Computed values

formula & space group & system & method & average volume per atom [Å3/atom] & experiment \\
\hline
Sc5AuSb2 & Pbam & - & DFT-r2SCAN & 22.9 & - \\
La2RhIr3As4 & P-4m2 & - & DFT-r2SCAN & 18.7 & - \\
Ti$_6$Al$_3$C$_2$N & P6$_3$22, #182 & (0001)-plane biaxial strain: -1.5% & DFT-r2SCAN & 13.3 & - \\
Al$_2$O$_3$ & C2/c, #15 & - & DFT-r2SCAN & 8.5 & Al2O3 (R-3c): volume 8.53 Å³/atom (diffraction) \\
TaNb$_2$Mo$_5$ & I4/mmm, #139 & - & DFT-PBEsol & 16.1 & - \\
Cu4CoI5 & P1 & - & DFT-r2SCAN & 27.4 & - \\
Na3GaCr2S6 & C2/m & - & DFT-r2SCAN & 18.1 & - \\
HfSn$_2$ & P6$_2$22, #180 & - & r2SCAN+rVV10 & 22.0 & - \\